First-principles data

1. Cs2Li2HfSe4 (C222): r²SCAN+rVV10 me* 0.96 m_0
2. ThCF (C2/m): r²SCAN heat of formation -2.15 eV per atom
3. TaN(100) (Fm-3m) on top of As2S3(010) (P2_1/c): r²SCAN+rVV10 minimum interfacial distance 2.29 angstrom, interface dipole (ID) -2.05 eV
4. Ca2PtO4 (Pbam): r²SCAN energy above the convex hull 0.0 meV atom⁻¹, cohesive energy Ec 5.24 eV per atom, volumetric mass density 6.42 g/cm³, ΔEf with SOC -2.227 eV per atom
5. NaNbVI6 (P42/m): r²SCAN maximum on-site magnetic moment 2.53 Bohr magnetons, magnetic polarization J 0.18 T, E(lowest non-FM order) − E(FM) 2 meV per magnetic atom
6. warwickite-type MgGaO(BO3), (001)-oriented surface, top layer half a plane of O, then Ga, from the bulk band edges: r²SCAN surface electron affinity 3.83 eV
7. YGeSbTe4 (P21/m): strained cells' stresses (r²SCAN) longitudinal elastic constant cl (input to AMSET) 40 GPa
8. Y3Mg3IrZn2 (P-62m): r²SCAN average volume per atom 22.2 Å³ per atom
9. BaLa3Sb3 (R3c), (13-41)-oriented surface: r²SCAN surface formation energy 0.69 J/m^2
10. BaSb2S4 (P2_1/c): r²SCAN+rVV10 me* 1.10 m_0
11. cubic Na3SbSe4: G0W0@r²SCAN (with r²SCAN's spin-orbit coupling added) calculated Eg^dir (G0W0+SOC) 2.57 eV, calculated energy difference between the lowest direct and fundamental quasiparticle gaps (G₀W₀ including spin–orbit coupling) 0.00 eV
12. Rb2Pb2Se2S (C2/m): r²SCAN+rVV10 heat of formation -0.88 eV per atom
13. La2Zn3GaGe4 (P-4m2): r²SCAN shortest Zn–Ge bond length 2.45 angstrom, shortest Ga–Ge bond length 2.59 angstrom, shortest La–Ge bond length 3.28 angstrom
14. half-Heusler YAuSn, at a temperature of 600 K: r²SCAN median phonon mean free path for heat conduction 37 nm, median group velocity of heat-carrying phonons 2.1 km/s, thermal-conductivity-weighted median phonon lifetime 15 ps
15. BaLa2Te3 (P-3m1): r²SCAN+rVV10 magnetic moment 0.00 μB/atom
16. SrZn5 (P6/mmm): r²SCAN elastic shear modulus 37 GPa, Young's modulus (Y) 93 GPa
17. ScTiN2 (P4/mmm): r²SCAN magnitude of the Ti quadrupole coupling constant 3.72 MHz, highest ν_NQR(Ti) 0.798 MHz
18. MnGe2F6 (C2/c): r²SCAN+U+rVV10 shifted to the HSE06 gap refractive index n along [010] at λ = 589 nm 1.63, refractive index at 589 nm approximately along c* 1.64, index of refraction at 589 nm along a principal axis tilted 7° from a 1.74
19. C22H14Cl2O (Pc): r²SCAN+rVV10 principal EFG component Vzz at the O site -21.0 ×10²¹ V/m², ηQ(O) 0.24, magnitude of the O quadrupole coupling constant 13.0 MHz, highest ν_NQR(O) 3.86 MHz
20. Bi2Si3O9 (P6_3/m), Se substituting for Bi, sublattice concentration 1/4: PBEsol calculated maximum gap around the Fermi energy 2.965 eV, calculated ε(lowest unoccupied) − ε(highest occupied) 0.000 eV
21. In0.25Al0.375Ga0.375As–In0.125Al0.6875Ga0.1875As0.875P0.125 heterointerface, strained to GaP0.5Sb0.5 (001): HSE06 with spin–orbit coupling conduction band offset of In0.125Al0.6875Ga0.1875As0.875P0.125 with respect to In0.25Al0.375Ga0.375As 0.203 eV, valence band offset of In0.25Al0.375Ga0.375As with respect to In0.125Al0.6875Ga0.1875As0.875P0.125 0.175 eV, calculated band gap of In0.25Al0.375Ga0.375As 1.433 eV, calculated band gap of In0.125Al0.6875Ga0.1875As0.875P0.125 1.811 eV
22. Mg3ZrCu8 (P3m1): r²SCAN elastic shear modulus 46 GPa, Young's modulus (Y) 121 GPa
23. CaRh2O6 (P-31m): TM magnetic moment 0.44 μB/atom
24. CaAg4ZnIn2 (R-3m): r²SCAN shortest Ag–Zn bond length 2.62 angstrom, shortest Ag–In bond length 2.75 angstrom, shortest Ca–Ag bond length 3.18 angstrom
25. C2H12O4S (P2_1/c): r²SCAN+rVV10 shortest H–O bond length 0.98 angstrom, shortest C–H bond length 1.09 angstrom, shortest O–S bond length 1.53 angstrom
26. LiFeBr4 (I-4): HSE06 calculated Eg 2.99 eV
27. Ba5Gd8Co4O21 (I4/m): r²SCAN+U (remark: has imaginary modes; without LO-TO splitting) ω_max(Γ) 586 cm-1
28. NbOBr2 (P-1), sheet, 2 layers: HSE06+D3(BJ) calculated direct band gap 2.001 eV
29. Fe4N(100) (Pm-3m) on top of SrTiO3(100) (Pm-3m): r²SCAN+rVV10 minimum interfacial distance 1.87 angstrom, interface dipole (ID) -0.240 eV
30. HfZr5Zn4 (P4mm): r²SCAN electron-phonon-coupling-weighted log-average phonon energy 12.7 meV, London magnetic penetration depth of the defect-free crystal from r2SCAN 73 nm, intrinsic coherence length ξ0 from r²SCAN 2981 nm, λ⟨ω²⟩ (r2SCAN) 93 meV²
31. TaPt2 (I4/mmm): MS-PBEl average volume per atom 15.9 Å³ per atom [experiment: TaPt2 (Cmcm): volume 15.90 Å³/atom (diffraction)]
32. CaLa2PdIn3Ge2 (Amm2): r²SCAN heat of formation -0.81 eV per atom